{"formula": "MnOsSe2", "sg": "P-4m2", "xc": "DFT (LDA)", "density of states within about 0.2 eV of the Fermi level [states/eV per atom]": 0.591, "mean Fermi velocity [10⁵ m/s]": 2.950, "spin polarisation near the Fermi level [%]": -30.96, "largest spin moment on one atom [μB]": 1.959, "magnetocrystalline anisotropy (positive for an easy axis) [meV/atom]": -0.626, "magnetocrystalline anisotropy per volume (positive for an easy axis) [MJ/m³]": -5.318}
{"formula": "Heusler HfInPd₂", "xc": "DFT-r2SCAN", "formation energy [eV per atom]": -0.7}
{"formula": "monoclinic potassium disulfate", "sg": "C2/c, No. 15", "xc": "DFT-r2SCAN", "field gradient Vzz (K) [×10²¹ V/m²]": 1.30, "field gradient's asymmetry (K)": 0.87, "quadrupole coupling size (K) [MHz]": 1.89, "highest NQR line (K) [MHz]": 1.06, "field gradient Vzz (S) [×10²¹ V/m²]": 7.91, "field gradient's asymmetry (S)": 0.11}
{"formula": "cubic AuPt₇", "sg": "Fm3̄m, No. 225", "case": "Cl in an interstitial position (Clᵢ)", "xc": "DFT-r2SCAN", "binding energy of one added Cl atom [eV]": -4.56, "volume that one added Cl atom takes up [Å³]": 26.1, "change of the cell's net moment with one Cl atom added [μB]": 0.00}
{"formula": "monoclinic Ca₂FeNb₂O₈", "sg": "C2/c, No. 15", "xc": "r2SCAN+U", "shear modulus [GPa]": 41.5, "Young's modulus [GPa]": 111, "Poisson ratio": 0.33, "density [g/cm³]": 4.63, "hydrostatic bulk modulus [GPa]": 104, "universal anisotropy index": 1.1}
{"formula": "α-zinc metaphosphate", "xc": "GW (G0W0 from r2SCAN)", "calculated least direct gap [eV]": 8.64, "quasiparticle weight at conduction bottom": 0.86, "calculated band gap with spin-orbit coupling [eV]": 8.58, "calculated least direct gap with spin-orbit coupling [eV]": 8.64}
{"formula": "tetragonal AgCuIn₂S₄", "sg": "I4̄, No. 82", "case": "n-type carriers", "xc": "HSE06+SOC", "Seebeck coefficient at 600 K (doping 1e+18 per cm³) [μV/K]": -348, "Seebeck coefficient at 600 K (doping 1e+19 per cm³) [μV/K]": -166, "Seebeck coefficient at 600 K (doping 1e+20 per cm³) [μV/K]": -54}
{"formula": "monoclinic C₃Ge₃Nb₄V₂", "sg": "C2/c, No. 15", "xc": "DFT-r2SCAN", "nearest neighbours (V–C) [Å]": 2.07, "nearest neighbours (Nb–C) [Å]": 2.18, "nearest neighbours (V–Ge) [Å]": 2.65}
{"formula": "monoclinic Ru₂Si", "sg": "C2/m, No. 12", "xc": "DFT-r2SCAN", "mean Bader charge (Ru) [e]": -0.42, "mean Bader charge (Si) [e]": 0.83}
{"formula": "hexagonal CuIn₃Mg₃Pd₂", "sg": "P6̄2m, No. 189", "xc": "DFT-r2SCAN", "field gradient Vzz (Mg) [×10²¹ V/m²]": 0.80, "field gradient's asymmetry (Mg)": 0.84, "quadrupole coupling size (Mg) [MHz]": 3.85, "highest NQR line (Mg) [MHz]": 1.04, "field gradient Vzz (Pd) [×10²¹ V/m²]": 0.82, "field gradient's asymmetry (Pd)": 0.00}
{"formula": "amorphous As₂₈Sb₂₃Te₂₄Se₂₅", "xc": "DFT-r2SCAN", "remark": "a learned potential made the glass", "static dielectric constant": 25.902}
{"formula": "zinc-blende aluminium phosphide", "sg": "F4̄3m, No. 216", "xc": "r2SCAN+rVV10", "Debye mean of the sound speeds [km/s]": 5.14, "highest sound speed in any direction [km/s]": 8.76, "lowest sound speed in any direction [km/s]": 3.83, "acoustic impedance of a polycrystal [MRayl]": 19.4, "least lattice thermal conductivity at 300 K by Cahill's model [W/(m K)]": 1.06}
{"formula": "β-zirconium nitride iodide", "xc": "optB86b-vdW", "calculated band gap [eV]": 0.7}
{"formula": "hexagonal Fe₅Si₃", "sg": "P6₃/mcm, No. 193", "xc": "DFT-r2SCAN", "bulk modulus [GPa]": 180, "observed": "bulk modulus = 172 GPa (Synchrotron XRD to 96 GPa)"}
{"formula": "orthorhombic HfIr₂Zr₃", "sg": "Pmc2₁, No. 26", "xc": "DFT-r2SCAN", "field gradient Vzz (Hf) [×10²¹ V/m²]": -10.9, "quadrupole coupling size (Hf) [MHz]": 884, "highest NQR line (Hf) [MHz]": 187}
{"formula": "trigonal CaCl₆CsPm", "sg": "P3̄1c, No. 163", "xc": "r2SCAN+rVV10", "electron density of states mass [m_e]": 17, "effective density of conduction states at 300 K [per cm³]": 1.8e+21, "distance to the next conduction band [eV]": 0.00, "hole mass [m_e]": 6.2, "hole density of states mass [m_e]": 9.5, "effective density of valence states at 300 K [per cm³]": 7.4e+20}
{"formula": "In₀.₁₈₇₅Al₀.₁₂₅Ga₀.₆₈₇₅As/In₀.₂₅Al₀.₂₅Ga₀.₅As heterostructure, coherently strained to (001)-oriented GaAs", "xc": "HSE06+SOC", "electron barrier from the first layer into the second [eV]": 0.0978, "hole barrier from the first layer into the second [eV]": 0.0547, "calculated first layer's gap [eV]": 1.23, "calculated second layer's gap [eV]": 1.38}
{"formula": "Sr3BiN", "sg": "Pm-3m", "case": "Tb on Sr's site, in the growth that favours it most", "xc": "r2SCAN+rVV10 with HSE06 band edges", "formation energy with Fermi level at valence band top (charge +1) [eV]": 0.25, "formation energy with Fermi level at valence band top (charge 0) [eV]": 1.17}
{"formula": "Tl2Cd2(SO4)3", "sg": "P212121", "xc": "DFT-r2SCAN", "electron mass (along a) [m_e]": 3.3, "electron mass (along c) [m_e]": 3.4, "electron mass (along b) [m_e]": 3.5}
{"formula": "Sr(VO)2(PO4)2", "sg": "Fdd2", "xc": "r2SCAN+U and HSE06", "electronic permittivity": 3.46, "ionic permittivity": 7.22, "refractive index": 1.86, "birefringence": 0.100, "reflectance below the gap": 0.091, "electronic polarisability [Å³ per formula unit]": 18.6}
{"formula": "LaAg3Al2", "sg": "Cmcm", "xc": "DFT-r2SCAN", "permittivity at 633 nm (ε1)": -3.0, "permittivity at 633 nm (ε2)": 19}
{"formula": "tetragonal manganese distannide", "sg": "I4/mcm, No. 140", "xc": "DFT-r2SCAN", "largest atomic moment [μB]": 3.58, "magnetisation [T]": 0.00, "size of the spin polarisation at Fermi level [%]": 0.00, "lead of parallel spins over the best other order [meV per magnetic atom]": -78, "observed": "ordered moment = 2.33 μB (for Mn, neutron diffraction)"}
{"formula": "rhombohedral As₁₄Ba₃", "sg": "R3̄m, No. 166", "xc": "r2SCAN+rVV10", "calculated least direct gap [eV]": 1.27}
{"formula": "monoclinic Ca₂MnO₆Ti", "sg": "P2₁/c, No. 14", "xc": "DFT-r2SCAN", "bulk modulus [GPa]": 197}